Simulation summary

Compound  Symmetry  Case  Method  Remark  E_vac − E_VBM [eV]  lab value
LiSnBr₃  -  neutral lithium vacancy in a sheet, 20-atom cell  TASK  doubtful  6.04  -
Ba₃Mo₂O₇  I4/mmm, #139  (100) facet, terminated by Ba₃Mo₂O₇ over Ba₃Mo₂O₇, from the bulk band edges  r²SCAN+U  -  2.77  -
Mg₆GeO₈  Fm3̄m, #225  (100) facet, terminated by Mg₂GeO₄ over O, from the bulk band edges  r2SCAN  -  6.36  -
tetragonal yttrium niobate  -  (001) facet, 13.6 Å film  r2SCAN  -  7.55  -
Cs2Mn(SO4)2·6H2O  P21/c  (10-2) surface, ending in H over H and H, from the bulk band edges  r²SCAN+U  -  5.12  -
KC₆HO₄Cl₂·2H₂O  P2₁/c, #14  (100) facet, terminated by a half layer of H over O, from the bulk band edges  HSE06  -  6.37  -
LaAuSe₂  Pbcm, #57  (001) facet, terminated by a half layer of AuSe over LaSe, from the bulk band edges  HSE06  -  6.07  -
B2CS  I-42d  (110) surface, ending in B over CS, from the bulk band edges  r2SCAN  -  5.33  -
TiSnO₄  I4₁md, #109  (100) facet, terminated by O over TiSnO₂, from the bulk band edges  HSE06  -  8.49  -
pseudobrookite ferric titanate  -  (110) facet, terminated by 2 O over O, from the bulk band edges  HSE06  -  7.15  -
La(H₂PO₂)₃·H₂O  P1̄, #2  (011̄) facet, terminated by H over H, 2 H, P and O, from the bulk band edges  HSE06  -  7.20  -
NiSi₃P₄  I4̄2m, #121  (001) facet, terminated by 2 P over 2 Si, from the bulk band edges  r2SCAN  -  5.13  -
yellow-phase cesium tin iodide  Pnma, #62  (101) facet  r²SCAN+rVV10  -  5.37  CsSnI3 (Pnma): surface ionisation energy = 5.63 eV (powder, He I UPS after Ar sputtering)
HfZr₂S₃Se₃  -  neutral sulfur vacancy (next to 1 Hf and 2 Zr) in a sheet, 27-atom cell  HSE06  -  4.95  -
C7H9Cl4Hg2NO  P-1  (010) surface, ending in Hg over Cl, from the bulk band edges  HSE06  -  7.91  -
BaSrSn  Pnma, #62  (100) facet, terminated by Ba over Sr, from the bulk band edges  r2SCAN  -  1.97  -
Na₂PdF₄  P2₁/c, #14  (111̄) facet, terminated by F over F and F, from the bulk band edges  r2SCAN  -  5.86  -
CsNiBr3  P63/mmc  (10-10) surface, ending in Cs over Br, from the bulk band edges  HSE06  -  6.19  -
wurtzite indium arsenide  P6₃mc, #186  (213̄0) facet, terminated by InAs over InAs, from the bulk band edges  HSE06  -  5.15  InAs (F-43m): surface ionisation energy = 5.3 eV (photoemission threshold)
Sr₂Ca(BO₃)₂  C2/m, #12  (001) facet, terminated by Sr over 2 O, from the bulk band edges  HSE06  -  5.59  -
Ba₅TeSe₄  Immm, #71  (105) facet, terminated by Ba₅TeSe₄ over Ba₅TeSe₄, from the bulk band edges  r²SCAN+rVV10  -  4.53  -
SrYSi₄N₇  P6₃mc, #186  (112̄0) facet, terminated by N (out of SiN₂) over SiN (out of SiN₂) and SrYSi₂N₃, from the bulk band edges  r2SCAN  -  6.12  -
Al₄SnO₇  Pmn2₁, #31  (100) facet, terminated by a half layer of SnO over AlO, from the bulk band edges  r2SCAN  -  6.32  -
Cd₂Sn₂As₃P  C2, #5  (100) facet, terminated by a half layer of As over CdSn, from the bulk band edges  r²SCAN+rVV10  -  5.08  -
MgSc₂O₄  Fd3̄m, #227  (100) facet, terminated by a half layer of Mg over Sc₂O₄, from the bulk band edges  HSE06  -  6.86  -
AlTaO4  Pbcn  (001) surface, ending in 2 O over AlTa, from the bulk band edges  HSE06  -  8.93  -
LuBiO₄  P2/c, #13  (001) facet, 5.4 Å film  r2SCAN  -  7.54  -
Ba₃Si₂B₆O₁₆  P1̄, #2  (011) facet, terminated by O over BO₂, from the bulk band edges  HSE06  -  7.75  -
MgCd2Cl6  C2/m  sheet, 2 layers  rVV10  -  8.04  -
SrIr₂O₆  P3̄1m, #162  (0001) facet, terminated by a half layer of Sr over 3 O, from the bulk band edges  r2SCAN  -  3.07  -
YIn(BO₃)₂  R3̄, #148  (0001) facet, terminated by a half layer of In over BO₃, from the bulk band edges  HSE06  -  7.37  -
Ba₂InAlSe₅  Cmc2₁, #36  (010) facet, terminated by In over Se, from the bulk band edges  HSE06  -  6.21  -